According to lab measurements, CsTa3Se2O12 (P-3m1, 18 atoms per cell, 293 K, diffraction) has a volume of the unit cell of 278.5 Å³. In the laboratory, Sm3WO6Cl3 (P63/m, 26 atoms per cell, single crystal, single-crystal XRD) shows a volume of the unit cell of 386.7 Å³. In the laboratory, LuTe (Fm-3m, 8 atoms per cell, diffraction) shows a volume of the unit cell of 211.8 Å³. In the laboratory, NbO2 (C4 (rutile type), P42/mnm, 6 atoms per cell) shows a volume of the unit cell of 69.23 Å³. In the laboratory, Cu3AsS4 (Pmn21, Z = 2, diffraction) shows a volume of the unit cell of 295.3 Å³. In the laboratory, TmInAu2 (Fm-3m, Z = 4) shows a volume of the unit cell of 322.3 Å³. According to lab measurements, CeIn2Ni (Cmcm, 80 atoms per cell, diffraction) has a volume of the unit cell of 1762 Å³. In the laboratory, HoZn2 (Imma, Z = 4, diffraction) shows a volume of the unit cell of 239.7 Å³. In the laboratory, OsSe2 (Pa-3, Z = 4, diffraction) shows a volume of the unit cell of 210.2 Å³. In the laboratory, Cu3B4Pb2O11 (P2/c, 40 atoms per cell, 153 K, diffraction) shows a volume of the unit cell of 464.8 Å³. In the laboratory, CaMnSi2O6 (C2/c, 40 atoms per cell, diffraction) shows a volume of the unit cell of 466 Å³. According to lab measurements, RbFeBr3 (CsNiCl3 type, P63/mmc, Z = 2, 150 K, neutron powder diffraction) has a volume of the unit cell of 296.2 Å³. According to lab measurements, NdCuSi (P63/mmc, Z = 2, diffraction) has a volume of the unit cell of 120.1 Å³. In the laboratory, Bi12TiO20 (γ, bcc sillenite, I23, 66 atoms per cell) shows a volume of the unit cell of 1054 Å³. According to lab measurements, LaCoPO (P4/nmm, 8 atoms per cell, 295 K, powder XRD) has a volume of the unit cell of 131.6 Å³. According to lab measurements, K2NiF4 (I4/mmm, Z = 2, powder, 298 K, X-ray diffraction) has a volume of the unit cell of 209.9 Å³. According to lab measurements, FeTe (NiAs type, P63/mmc, Z = 2) has a volume of the unit cell of 71.41 Å³. In the laboratory, Na3NpO4 (Fmmm, Z = 8, 298 K, diffraction) shows a volume of the unit cell of 857.9 Å³. According to lab measurements, KZn13 (Fm-3c, 112 atoms per cell, diffraction) has a volume of the unit cell of 1897 Å³. According to lab measurements, C14H18Br4GeN2 (C2/m, 78 atoms per cell, 173 K, diffraction) has a volume of the unit cell of 909.4 Å³. According to lab measurements, YPO4 (zircon, I41/amd, 24 atoms per cell) has a volume of the unit cell of 285.7 Å³. In the laboratory, TiBr3 (P63/mcm, 8 atoms per cell, powder) shows a volume of the unit cell of 229.6 Å³. In the laboratory, CaH4Cl2O2 (Pbcn, 36 atoms per cell, diffraction) shows a volume of the unit cell of 531.3 Å³. According to lab measurements, In2S3 (I41/amd, Z = 16, 298 K, high-resolution powder XRD) has a volume of the unit cell of 1878 Å³.